First-principles data

HSE06 predicts that tetragonal ordered CuI<sub>0.5</sub>Cl<sub>0.5</sub> (I-42d) has a calculated direct band gap of 2.54 eV, a calculated fundamental gap including spin–orbit effects of 2.44 eV and a calculated minimum direct band gap with spin-orbit coupling of 2.44 eV.
r²SCAN predicts that orthorhombic In-Ga-Al compound In<sub>2</sub>Ga<sub>6</sub>Al (Cmmm) has a n(In 5s) per atom summed over filled states of 1.2, an indium 5s band centre (filled states only, Fermi level at zero) of -4.69 eV, a n(In 5p) per atom summed over filled states of 1.7, an indium 5p band centre (filled states only, Fermi level at zero) of -4.25 eV, a n(Ga 4s) per atom summed over filled states of 1.2 and a gallium 4s band centre (filled states only, Fermi level at zero) of -5.62 eV.
r²SCAN predicts that LaPtAlO6 (P312) has a net magnetic moment μ of 0.00 Bohr magnetons per atom.
r²SCAN gives SrCaPd (P21/c) (remark: metallic, and in good metals electrons carry most of the heat) a K/G of 2.07, a compressional wave velocity of 3.34 km s⁻¹, a transverse acoustic velocity of 1.81 km s⁻¹, an average sound velocity of 2.02 km s⁻¹, a θ<sub>D</sub> of 190 K and a minimum phonon thermal conductivity of 0.39 W/(m·K).
PBEsol+SOC gives hexagonal calcium platinum germanide Ca<sub>2</sub>PtGe<sub>3</sub> (P6/mmm) an ω<sub>p</sub> of 2.9 eV, an rms Fermi velocity of 0.55 ×10⁶ m/s, a logarithmic moment ω<sub>ln</sub> of the Eliashberg function of 12 meV, a ħω̄_2 of 16 meV, an EPC constant λ × second moment of the phonon energy ⟨ω²⟩ of 73 meV² and a phonon energy at which the cumulative electron-phonon coupling λ(ω) reaches half its total of 10 meV.
r²SCAN predicts that trigonal barium nickel boride BaNi<sub>6</sub>B<sub>4</sub> (P-3m1) (remark: metallic, and in good metals electrons carry most of the heat) has a K/G of 3.56, a compressional wave velocity of 5.80 km s⁻¹, a transverse acoustic velocity of 2.62 km s⁻¹, an average sound velocity of 2.96 km s⁻¹, a θ<sub>D</sub> of 381 K and a minimum phonon thermal conductivity of 1.2 W/(m·K).
r²SCAN gives the (121) orthorhombic praseodymium palladium germanide Pr<sub>2</sub>Pd<sub>3</sub>Ge<sub>5</sub> surface (Ibam) a work function of 3.25 eV.
r²SCAN gives Sr4Sn3O10 (I4/mmm) an incompressibility of 147 GPa.
r²SCAN predicts that the (100) surface of Fe7SnN2 (P4/mmm) (ending in Fe4N2 over Fe3Sn and, on the other side, ending in Fe3Sn over Fe4N2) has an average surface energy of 1.34 J/m2 and a mean surface stress (f<sub>xx</sub> + f<sub>yy</sub>)/2 (tension positive) of 1.7 N/m.
r²SCAN+U predicts that monoclinic FeP<sub>2</sub>O<sub>7</sub> (Cc) has a formation energy relative to the convex hull of 139 meV per atom and a mass per unit volume of 2.95 g/cm^3.
r²SCAN gives Y2Zn3Sn (Fmmm) a ρλ along the worst axis of 23.8 ×10⁻¹⁶ Ω m² and a transport spin polarization of 7 %.
HISS+SOC predicts that the (100) surface of Nb2O3 (C2/c) (8.2 Å film) (remark: doubtful) has a calculated E<sub>g</sub> (direct) of 0.402 eV.
HSE06 predicts that tetragonal Ta-Ni-Al compound TaNiAl<sub>2</sub> (P4/mmm) has a ΔE<sub>f</sub> of -0.54 eV per atom.
PET-OMat-S (machine-learned potential) predicts that trigonal barium tin telluride BaSn<sub>2</sub>Te<sub>3</sub> (P-3m1) has a ΔE<sub>f</sub> of -0.75 eV per atom.
r²SCAN gives Mo on the Ti site in B2 TiRu (Pm-3m) (1 in every 16 substituted) (remark: doubtful) an energy of substitution of 2.21 eV.
r²SCAN+SOC gives ZrGeSe3S (Cmc21) (remark: The undoped crystal's own electrons and holes change the coefficient by 10 μV/K or more up to 10¹⁸ per cm³ at 900 K, and the second set's often at heavier doping and lower temperature too. Those values hang on the gap, and on giving electrons and holes the same relaxation time. r2SCAN usually makes a gap too narrow. HSE06 gives these bands a gap of 1.24 eV) a 600 K intrinsic carrier concentration of 1.5e+16 cm⁻³ and a 900 K intrinsic carrier concentration of 5.3e+17 cm⁻³.
HSE06 predicts that tetragonal Sc-Ni-Ag compound Sc<sub>2</sub>NiAg (P4/mmm) has a ΔE<sub>f</sub> of -0.40 eV per atom.
PBEsol+D3(BJ) gives cubic Ca-La-Ga compound CaLaGa<sub>4</sub> (F-43m) (cell parameters taken from CaLaAl<sub>4</sub>) a density of states N(E) averaged over approximately E<sub>F</sub> ± 0.2 eV of 0.588 states/eV per atom.
r²SCAN with HSE06 band edges predicts that Zr on the Sc site in orthorhombic scandium tantalum oxide ScTaO<sub>4</sub> (Pnc2) (remark: further charges may be stable) has a number of unpaired electrons per defect of charge +1 of 0.00 and a number of unpaired electrons per defect of charge 0 of 1.
r²SCAN predicts that orthorhombic molybdenum cobalt phosphide MoCoP (Pnma) has an incompressibility of 265 GPa.
SevenNet-0 (machine-learned potential) predicts that orthorhombic magnesium gallium sulfide MgGa<sub>2</sub>S<sub>4</sub> (Cmcm) has a lowest Γ-point phonon frequency excluding acoustic modes (imaginary reported as negative) of -101.2 cm-1.
r²SCAN+U predicts that rhombohedral K<sub>2</sub>Mn<sub>3</sub>(HPO<sub>3</sub>)<sub>4</sub> (R-3m) has a 1D u<sub>rms</sub>(K) at 298 K of 0.123 Å, a 1D u<sub>rms</sub>(Mn) at 298 K of 0.096 Å, a 1D u<sub>rms</sub>(H) at 298 K of 0.163 Å, a 1D u<sub>rms</sub>(P) at 298 K of 0.087 Å and a 1D u<sub>rms</sub>(O) at 298 K of 0.113 Å.
r²SCAN predicts that Y12Ni6Ge (Im-3) has a G of 25.0 GPa, a modulus of elasticity of 65.8 GPa, a lateral contraction ratio ν of 0.32, a mass per unit volume of 5.48 g/cm^3, a bulk modulus B of 60.1 GPa and a universal elastic anisotropy (A<sub>U</sub>) of 0.01.
r²SCAN gives gamma-MnP<sub>4</sub> a G of 127 GPa, a modulus of elasticity of 294 GPa, a lateral contraction ratio ν of 0.16, a mass per unit volume of 4.10 g/cm^3, a bulk modulus B of 143 GPa and a universal elastic anisotropy (A<sub>U</sub>) of 0.29. Experiment gives MnP4 (monoclinic, eight-layer stacking variant, C2/c) a density of 4.09 g/cm³ (directly measured density).
r²SCAN predicts that the (001) tetragonal Nb-Mn compound Nb<sub>5</sub>Mn<sub>3</sub> surface (P4/mmm) (Nb-terminated, with Mn, Nb and Mn beneath) has a work function of 4.28 eV.
r²SCAN+rVV10 with HSE06 band edges gives the Si interstitial in h-BN (P6<sub>3</sub>/mmc) a (2+/+) level relative to the valence band maximum of 1.88 eV, a (2+/+) level's depth below the conduction band minimum of 3.64 eV, a (+/0) level relative to the valence band maximum of 2.55 eV, a (+/0) level's depth below the conduction band minimum of 2.97 eV, a (0/-) level relative to the valence band maximum of 3.86 eV and a (0/-) level's depth below the conduction band minimum of 1.66 eV.
HSE06+SOC gives holes in tetragonal SrZnPF (P4/nmm) a Seebeck coefficient α for a doping density of 1e+18/cm³ at room temperature of 623 uV/K, a Seebeck coefficient α for a doping density of 1e+19/cm³ at room temperature of 425 uV/K, a Seebeck coefficient α for a doping density of 1e+20/cm³ at room temperature of 231 uV/K and a Seebeck coefficient α for a doping density of 1e+21/cm³ at room temperature of 54 uV/K.
r²SCAN predicts that Sc4SiSe3 (I4/mmm) has a G of 55.9 GPa, a modulus of elasticity of 138 GPa, a lateral contraction ratio ν of 0.23, a mass per unit volume of 4.52 g/cm^3, a bulk modulus B of 84.7 GPa and a universal elastic anisotropy (A<sub>U</sub>) of 0.54.
r²SCAN with HSE06 band edges gives a missing O atom in monoclinic CaTa<sub>2</sub>O(P<sub>4</sub>O<sub>13</sub>)(P<sub>2</sub>O<sub>7</sub>) (C2/m) (Wyckoff position 4i (0.28, 0, 0.46), at the chemical potential limit that most favours the defect) (remark: further charges may be stable) a defect formation energy with E<sub>F</sub> halfway between the VBM and CBM of 0.08 eV.
r²SCAN predicts that monoclinic C<sub>11</sub>H<sub>12</sub>O<sub>2</sub>S<sub>2</sub> (P2<sub>1</sub>) has a r2SCAN band gap without spin-orbit coupling of 2.78 eV.
r²SCAN gives monoclinic Pt-Al compound Pt<sub>5</sub>Al (C2/m) a DOS(E<sub>F</sub>) (with SOC) of 0.75 per eV per atom and a SOC-corrected cohesive energy of 5.32 eV per atom.
HSE06 gives a neutral Mo-on-Se antisite defect (site 4 of 4) in rhombohedral ordered W<sub>0.5</sub>Mo<sub>0.5</sub>Se<sub>2</sub> (R3m) (calculated in a cell of 24 atoms) a calculated largest E<sub>g</sub> near the Fermi energy of 0.968 eV, a calculated E<sub>LUMO</sub> − E<sub>HOMO</sub> of 0.968 eV, a net spin magnetization integrated over the cell of 2 μB and a maximum local spin moment of 2.175 μB. Experiment gives W0.5Mo0.5Se2 (monolayer, P63/mmc) an optical gap of 1.57 eV (monolayer, 300 K, photoluminescence).